Calculated properties

ordered CuGa0.5Al0.5S2 (I-4)
functional: r2SCAN meta-GGA
elastic compliance sum S11 + S12 at 0 K: 9.94 1/TPa
S13 at 0 K: -5.84 1/TPa
S33 at 0 K: 15.3 1/TPa

LiNb3Cl8 (Cmce)
functional: r2SCAN meta-GGA
K_0: 24 GPa

film of amorphous Nd0.9Zr0.1O1.13N0.28 on GaN
functional: r2SCAN meta-GGA
remark: a learned potential made the glass
insulator density: 6.35 g/cm³
high-frequency dielectric constant of the insulator: 4.69

ScUCl6 (C2/m)
functional: r2SCAN+rVV10
valence-band density-of-states effective mass: 28 m_0
effective density of states in the valence band at room temperature: 3.7e+21 cm⁻³
splitting between the top valence band and the next same-spin band: 0.00 eV

KCu4Sn2 (R-3m)
functional: r2SCAN+rVV10
volumetric mass density: 6.16 g/cm³
decomposition energy ΔE_d (compound minus competing phases): 60 meV atom⁻¹
cohesive energy of the solid: 3.54 eV atom⁻¹
DOS(E_F): 0.25 per eV per atom

C5H3At2N (Fmm2)
functional: rVV10
effective mass of electrons: 0.82 m_0

Ag2Cu2TiS4 (I-42m), carriers: both
functional: PBEsol, with HSE06's band energies
relative contribution of acoustic phonons to the resistivity for conduction electrons, to the nearest 5 per cent: 25 %
conduction-band density-of-states mass from the HSE06 band structure: 0.46 m_0
hole mobility along the highest-mobility axis (full matrix elements): 25 cm² V⁻¹ s⁻¹
ab-plane hole mobility μ_h for tetragonal, trigonal or hexagonal symmetry: 17 cm² V⁻¹ s⁻¹
c-axis hole mobility (tetragonal, trigonal or hexagonal crystal): 25 cm² V⁻¹ s⁻¹
μ(m*_DOS/m_0)^(3/2) for holes: 34 cm² V⁻¹ s⁻¹

MgZrRu4 (F-43m), (001) plane strained biaxially by +1%
functional: GGA-PBEsol
lowest ω_opt(Γ) (< 0 if imaginary): 76.39 1/cm

NaBrF2 (R-3m), -1.2% biaxial strain in the (0001) plane
functional: r2SCAN meta-GGA
strong-absorption onset (α = 10 μm⁻¹): 5.371 eV
optical reflectance for 589 nm light: 6.573 %
index of refraction n for 589 nm light: 1.690
optical constant k at λ = 589 nm: 0.001
index of refraction n for 193 nm light: 2.627
optical constant k at λ = 193 nm: 1.628

diopside (CaMgSi2O6) (C2/c), N on O's site, site 8f at 0.15 0.02 0.0
functional: HSE06 hybrid DFT
(3+/2+) level relative to the valence band maximum: 0.25 eV
(3+/2+) level's depth below the conduction band minimum: 6.76 eV
(2+/+) level relative to the valence band maximum: 0.93 eV
(2+/+) level's depth below the conduction band minimum: 6.08 eV
(+/0) level relative to the valence band maximum: 1.33 eV
donor ionization energy (+/0): 5.68 eV

scandium vanadate (C2/c), Ru dopant on a vanadium site (Ru_V), substitution level 1/4
functional: mBEEF
calculated largest eigenvalue gap in the neighborhood of the Fermi level: 0.778 eV
calculated E_gap (HOMO-LUMO): 0.578 eV
experiment: undoped ScVO4 (I41/amd): optical gap 3.49 eV (77 K, lowest band of the luminescence excitation spectrum)

ordered Sn0.75Ge0.25O2 (P3_221)
functional: r2SCAN meta-GGA
K_0: 19 GPa

IrCu2Al3 (P4/mmm), neutral Ir-on-Cu antisite defect (IrCu), calculated in a cell of 24 atoms
functional: r2SCAN+SOC
DOS near E_F (about ±0.4 eV): 0.271 states/eV per atom

BaCu6Ge2S8 (Pbcm), N dopant on a S site (NS), crystallographic site 4d, (x, y, z) = (0.42, 0.77, 0.25)
functional: r2SCAN with HSE06 band edges
remark: further charges may be stable
number of unpaired electrons in the 0 charge state: 1
number of unpaired electrons in the -1 charge state: 0.00

C15H15N3S (P-1)
functional: r2SCAN meta-GGA
r2SCAN E_g w/o SOC: 2.66 eV

magnesium cyanamide (R-3m), Si dopant on a N site (SiN), at the chemical potential limit most favorable to the defect
functional: r2SCAN with HSE06 band edges
remark: further charges may be stable
formation energy (charge +3, Fermi level at VBM): 3.18 eV
formation energy (charge +2, Fermi level at VBM): 4.59 eV
formation energy (charge +1, Fermi level at VBM): 5.98 eV
formation energy (charge 0, Fermi level at VBM): 7.77 eV
formation energy (charge -1, Fermi level at VBM): 11.14 eV